DFT results

NiAu2InBi (P3m1); MACE-MPA-0 (machine-learned potential) (remark: without LO-TO splitting); top optical phonon: 162 cm-1
hexagonal Ca3(BO3)As (P63/mmc), p-type conduction; r2SCAN + SOC; Seebeck coefficient at 900 K (doping 1e+18 per cm³): 847 μV/K; Seebeck coefficient at 900 K (doping 1e+19 per cm³): 648 μV/K; Seebeck coefficient at 900 K (doping 1e+20 per cm³): 451 μV/K; Seebeck coefficient at 900 K (doping 1e+21 per cm³): 255 μV/K
cubic Ga4Sb3As (P-43m); r2SCAN+rVV10; volume: 26.9 Å³/atom
tetragonal BaPd2InSn (P4/nmm); r2SCAN; mean Bader basin volume (Ba): 26.5 Å³; mean Bader basin volume (Pd): 24.6 Å³; mean Bader basin volume (In): 23.4 Å³; mean Bader basin volume (Sn): 24.0 Å³
OsBeGe (I4mm); r2SCAN; bulk modulus: 229 GPa
trigonal Mg2SeS (P3m1), substitutional Mn on the Mg site (Mn_Mg), 1b position, (x, y, z) = (1/3, 2/3, 0.48), growth chemical potentials giving the defect its lowest E_form; r2SCAN with HSE06 band edges; formation energy with Fermi level at valence band top (charge -1): 4.55 eV
monoclinic Ca3Al2P4 (C2/c), temperature: 300 K; r2SCAN; median free path (heat carriers): 24 nm; median speed (heat carriers): 3.6 km/s; median lifetime (heat carriers): 6.1 ps
rhombohedral Mg4SnSi (R-3m), temperature: 300 K; r2SCAN; lattice thermal conductivity: 5.2 W/(m K); isotopically pure lattice thermal conductivity: 5.4 W/(m K); lattice thermal conductivity in 100 nm grains: 3.5 W/(m K); lattice thermal diffusivity: 3.2 mm²/s; isochoric heat capacity: 1.63 MJ/(m³ K); heat capacity weighted anharmonic linewidth percent of frequency: 1.5; vs lab value: Mg2Si0.5Sn0.5 (alloy, Fm-3m): thermal conductivity 1.9 W/(m K) (298 K, lattice part)
monoclinic P2S7 (1 0 0) (P21/c), terminated by S over S, P, S, S and S, from the bulk band edges; HSE06; surface electron affinity: 3.96 eV
In0.75Ga0.25As0.3125P0.6875/In0.375Al0.125Ga0.5As0.5625P0.4375 on a (001) GaAs substrate; HSE06 + SOC; electron barrier from the first layer into the second: 0.288 eV; hole barrier from the first layer into the second: 0.023 eV; computed first layer's gap: 1.217 eV; computed second layer's gap: 1.529 eV
monoclinic ScNb2O6 (P21/c); r2SCAN; magnetisation: 0.10 T
orthorhombic Sr2Pd4Si3 (Cmce); r2SCAN; field gradient Vzz (Sr): 1.76 ×10²¹ V/m²; field gradient's asymmetry (Sr): 0.28; quadrupole coupling size (Sr): 13.0 MHz; highest NQR line (Sr): 2.15 MHz
tetragonal PbSnTe2 (P4/mmm), interstitial Zn atom (Zn_i); r2SCAN+rVV10, against HSE06's band edges; defect's donor level, below the conduction-band bottom: 0.04 eV; defect's deepest level, from the nearer band edge: 0.04 eV
trigonal Be10O7N2 (P3m1), temperature: 300, grain: 20; Boltzmann equation in r2SCAN; mean lattice thermal conductivity at 300 K by the Boltzmann equation in r2SCAN: 137.51 W/(m K); lattice thermal conductivity in its worst direction at 300 K by the Boltzmann equation in r2SCAN: 71.44 W/(m K); ratio of the best direction's lattice thermal conductivity to the worst's at 300 K by the Boltzmann equation in r2SCAN: 2.39; mean width of the phonons, as a share of their frequency, at 300 K by the Boltzmann equation in r2SCAN: 0.27 %; share of the lattice thermal conductivity that is tunnelling between modes at 300 K by the Boltzmann equation in r2SCAN: 0.74 %; mean lattice thermal conductivity in r2SCAN at 300 K in grains of 20 nm: 34.3 W/(m K)
monoclinic GaAl2CrS6 (C2/c); r2SCAN; energy above hull: 82 meV/atom; cohesive energy: 4.14 eV/atom; density: 3.21 g/cm³
m-hafnium oxide, substitutional Sr on the Hf site (Sr_Hf); PBE0; metastable transition level above valence band (-1/-2): 1.47 eV
monoclinic calcium diselenite (0 0 1) (C2/c), t_film = 13.4 Å; rev-vdW-DF2 (remark: doubtful: it includes the strain energy of another functional's geometry); surface energy: 0.33 J/m2
B21W79 glass; r2SCAN (remark: a learned potential made the glass); harmonic heat capacity (500 K): 0.160 J/(g K); harmonic heat capacity (600 K): 0.163 J/(g K)
LaRh2GeSb (P4/nmm); r2SCAN; volume: 20.2 Å³/atom
tetragonal SrCaGa (P4/nmm); r2SCAN; density: 3.233 g/cm³; mean distance to the nearest neighbour: 3.212 Å; lattice constant a: 4.919 Å; lattice constant c: 8.382 Å; mean distance from the Ga site to its 9 nearest neighbours: 3.394 Å
VOsPt2 (P4/mmm); PBEsol; elastic constant C12: 245.2 GPa; elastic constant C13: 217.2 GPa; elastic constant C33: 505.4 GPa; elastic constant C44: 221.7 GPa; largest spin moment on one atom: 0.422 μB; Poisson's ratio (Hill average): 0.261
trigonal barium disilicide (P-3m1); OFR2; volume: 24.9 Å³/atom; vs lab value: volume 25.20 Å³/atom (diffraction)
PbH4 (C2/c), at 2 GPa; HSE06+D3(BJ); computed band gap: 4.40 eV
tetragonal Mn2GaGe (P4/mmm); r2SCAN; energy of formation: -0.12 eV/atom
rhombohedral Cr2IrC (R3m), 193Ir Mössbauer resonance; r2SCAN; isomer shift against Ir metal (Ir): 0.62 mm/s
hexagonal AgAuAl2O4 (P-6m2), temperature: 300 K; r2SCAN; median free path (heat carriers): 43 nm; median speed (heat carriers): 4.1 km/s; median lifetime (heat carriers): 14 ps
monoclinic Ca2RuO5 (C2); PET-OMat, harmonic, on a structure that the potential relaxed and DFT didn't; lowest optical phonon at Γ (negative if imaginary) by a learned potential: 77 cm⁻¹; highest phonon at Γ without the LO shift by a learned potential: 687 cm⁻¹; lowest phonon among the waves that double the cell (negative if imaginary) by a learned potential: 13 cm⁻¹; most imaginary phonon (negative, or 0 if there is none) by a learned potential: 0 cm⁻¹; top of the phonon spectrum by a learned potential: 709 cm⁻¹; mean phonon frequency by a learned potential: 304 cm⁻¹
tetragonal ScMn2Pd5 (I4/mmm); r2SCAN; log moment slope with log volume: 0.38; hydrostatic bulk modulus: 148 GPa
β-Mg2Si(111) with a tetragonal BiOCl(001) overlayer; r2SCAN+rVV10; work of separation: 0.43 J/m²; shortest distance across: 2.57 Å
ZnIn2Se4 (I-4); r2SCAN and r2SCAN+rVV10; highest polar longitudinal frequency: 239 cm-1
trigonal NbMnGaC (P-3m1); r2SCAN; electrons per atom (filled shells, Nb 4d): 4.1; band centre from the Fermi level (filled shells, Nb 4d): -3.41 eV; electrons per atom (filled shells, Mn 3d): 5.6; band centre from the Fermi level (filled shells, Mn 3d): -2.93 eV; electrons per atom (filled shells, Ga 4s): 1.2; band centre from the Fermi level (filled shells, Ga 4s): -6.60 eV
orthorhombic Mg2MnVN4 (Pmn21); r2SCAN; mean Bader charge (Mg): 1.71 e; mean Bader charge (Mn): 1.50 e; mean Bader charge (V): 1.96 e; mean Bader charge (N): -1.72 e